DFT results

Calculations on the (001) surface plane of tetragonal YC₂ (I4/mmm) (15.4 Å thin film) with MS0 yield a work function φ of 4.07 eV.
Calculations on ZrBi (Cmcm) with DFT-r2SCAN yield a volume of 25.4 Å³ per atom. As measured, ZrBi (Cmcm) has a volume of 24.80 Å³/atom (293 K, diffraction).
With DFT-r2SCAN, we obtain for cubic V₆MoSi (Pm3̄) a compression modulus of 206 GPa.
Calculations on AuBe5-type UNi₅ (+4.5% biaxial strain in (111), no Poisson relaxation) with PET-OMat-S (machine-learned potential) (remark: without LO-TO splitting) yield a highest Γ-point phonon frequency of 336 cm-1.
Calculations on the (131) surface plane of orthorhombic LaSnBi (Cmcm) with r²SCAN+rVV10 yield a work function φ of 3.77 eV.
Calculations on cubic TiVWCr (F4̄3m) with DFT-r2SCAN yield a reflectance at 450 nm of 55 %, a reflectance at 550 nm of 55 %, a reflectance at 633 nm of 52 % and a reflectance at 650 nm of 52 %.
With DFT-r2SCAN, we obtain for BaSbTe3 (P212121) a r2SCAN-calculated gap in the absence of spin-orbit effects of 0.50 eV.
With DFT-r2SCAN, we obtain for NdNiGa4 (Cmcm) an imaginary part of the interband dielectric function at 3 eV of 17 and an imaginary part of the interband dielectric function at 5 eV of 8.2.
Calculations on holes in Ba2SiSe3S (P21/m) with r²SCAN + spin-orbit coupling yield an absolute Seebeck coefficient S(T = 900 K) at doping level N = 1e+18 cm⁻³ of 694 μV/K, an absolute Seebeck coefficient S(T = 900 K) at doping level N = 1e+19 cm⁻³ of 496 μV/K, an absolute Seebeck coefficient S(T = 900 K) at doping level N = 1e+20 cm⁻³ of 298 μV/K and an absolute Seebeck coefficient S(T = 900 K) at doping level N = 1e+21 cm⁻³ of 109 μV/K.
With MACE-MPA-0+D3(BJ) (machine-learned potential), we obtain for cubic NaAg₃HfS₄ (P4̄3m) a lowest optical phonon frequency at Γ (imaginary shown as negative) of 26.30 cm-1.
With DFT-r2SCAN, we obtain for Na2NiBeGa4As3 (R3m) a volumetric mass density of 4.83 g cm⁻³, an E_compound − E_competing phases of 142 meV per atom, a crystal binding energy relative to isolated atoms of 3.10 eV/atom and a total density of states (TDOS) at EF of 0.24 per eV per atom.
With DFT-r2SCAN, we obtain for SnB2TiO6 (R-3) a lowest optical phonon frequency at Γ (imaginary shown as negative) of -81.70 cm-1.
Calculations on tetragonal ordered Mg₀.₅Cd₀.₅Se (I4̄2d) with DFT (LDA) yield a volume of 26.1 Å³ per atom.
Calculations on orthorhombic Ca₂CdAs₂ (Cmc2₁) with DFT-PBEsol (remark: doubtful) yield a low-frequency dielectric constant of 19.1.
With SG4, we obtain for neutral P on the Pd site (PPd) in tetragonal SrPd₂GeP (I4mm) (25-atom host supercell) an average DOS within approximately ±0.4 eV of the Fermi level of 0.412 states/eV per atom.
Calculations on neutral Ag on the Nb site (AgNb) in orthorhombic Ag₃NbSe₂Te₂ (Cmm2) (32-atom host supercell) with DFT-r2SCAN (remark: doubtful: the moment doesn't fit the electron count, so bands are partly filled on this k-mesh) yield a total spin magnetic moment of the cell of 2.453 μ_B and a maximum site-projected spin moment of 0.315 μ_B.